According to r2SCAN+rVV10, ZrGeTe3Se (Pmn21) has a volume of 30.7 Å^3/atom.
According to Vashishta (force field), zinc-blende InP (F-43m) (-2% uniaxial strain along [111]) has a lowest optical phonon frequency at Γ (imaginary shown as negative) of 324.6 cm-1.
At the r2SCAN+rVV10 fit to orders level, CrFeAgF7 (Cc) (transition: Néel) shows a θCW (fit to energies of magnetic configurations) of -373 K.
According to PBE+D3(BJ), MgCs4As2Cl12 (R-3m) (+1% biaxial strain parallel to (10-10), zero out-of-plane strain) has a calculated energy gap of 3.15 eV.
At the PBEsol level, B2 RuAl (Pm-3m) (+3% shear strain between [110] and [001]) shows a lowest optical phonon frequency at Γ (imaginary shown as negative) of 301.3 cm-1, an e-ph coupling constant of 0.373 and an electron MFP at 300 K of 8.652 nm.
According to PBEsol, half-Heusler PdScSb has a lowest optical phonon frequency at Γ (imaginary shown as negative) of 175.1 cm-1, a κl,avg (300 K) of 14.19 W/(m·K) and an orientation-averaged phonon thermal conductivity at 300 K for isotopically pure material of 14.58 W/(m·K).
At the r2SCAN+rVV10 level, SrAs (P63/mmc) shows a volume of 30.1 Å^3/atom.
According to HSE06, NaSbTe2 (C2/c) has a calculated minimum vertical gap between the valence and conduction bands of 0.77 eV. Experiment gives NaSbTe2 (alloy, Fm-3m) a band gap of 0.47 eV.
At the r²SCAN level, RhThGe (Cmcm) shows a total magnetic moment per atom of 0.00 Bohr magnetons per atom.
At the MACE-MPA-0 (machine-learned potential) level, Ru2PbSrO6 (I-42m) (ε_biax = +1.6% in the (100) plane) shows a strain energy per atom of 4.181 meV/atom and a direction-averaged in-plane stress σip (positive for tension) of 3.273 GPa.
At the r2SCAN linear response level, K2CoPdF6 (P-1) shows a width of the magnon spectrum calculated by linear response of 7 meV, a Curie-Weiss temperature from linear response of 23 K, a linear-response magnon speed of 1.1 km/s and a linear-response MFA antiferromagnetic transition temperature T_N of 28 K.
At the r²SCAN level, PtMg4Gd (P-62m) shows a maximum local magnetic moment of 7.29 μ_B, a spontaneous magnetization of 0.70 T, an abs(P(EF)) of 10 % and a magnetic energy difference ΔE = E_other − EFM (lowest-energy other order) of 20 meV per magnetic atom.
At the r2SCAN+rVV10 level, Te4O9 (R-3) shows a total (electronic + ionic) dielectric constant of 16.6.
According to r²SCAN, Li4CoO4 (Cmcm) has a crystallographic density Dx of 2.89 g cm⁻³, a ΔE vs. competing phases of 54 meV/atom and an atomization energy per atom of 4.26 eV atom⁻¹.
According to optB86b-vdW, PdLi4Br2 (R-3m) has a crystallographic density Dx of 3.21 g cm⁻³ and a ΔE vs. competing phases of 167 meV/atom.
At the r²SCAN level, Pd8Ba3 (P-4m2) shows an E_f of -0.49 eV atom⁻¹.
At the PBE level, OsLuBa2O6 (Fm-3m) shows a crystallographic density Dx of 8.38 g cm⁻³, a ΔE vs. competing phases of -55 meV/atom and an atomization energy per atom of 5.99 eV atom⁻¹.
According to r2SCAN+rVV10, Li2Si4O9 (R3) (remark: without LO-TO splitting) has a top zone-centre optical mode of 1181 cm-1.
At the HSE06@PBE level, Cs3RbH4 (Pm-3m) shows a calculated energy gap of 2.65 eV.
At the r2SCAN+U level, AlCl3-type chromic chloride (remark: the magnetic order is undecided) shows a maximum local magnetic moment of 2.75 μ_B, a spontaneous magnetization of 0.37 T and a magnetic energy difference ΔE = E_other − EFM (lowest-energy other order) of 0.0 meV per magnetic atom. Experimentally, CrCl3 (phase not stated) has a saturation magnetisation of 0.388 T (1.5 K). Experimentally, CrCl3 (vacancy-ordered CdCl2 type) has an ordered moment of 3 μB (for Cr).
According to PET-MAD-S 1.6 (machine-learned potential), ordered Cd0.5Mg0.5S (R3m) has a lowest optical phonon frequency at Γ (imaginary shown as negative) of 63.92 cm-1.
According to r²SCAN, SrCsHTe (P-6m2) has an E_f of -1.09 eV atom⁻¹.
At the optB86b-vdW level, SnI2Cl6 (C2/m) shows a volume of 31.7 Å^3/atom.
At the r2SCAN+rVV10 level, monoclinic lithium zirconium oxide shows a calculated minimum vertical gap between the valence and conduction bands of 4.47 eV. Measurements on it find a smallest direct gap of 5.5 eV (powder, UV-vis diffuse reflectance).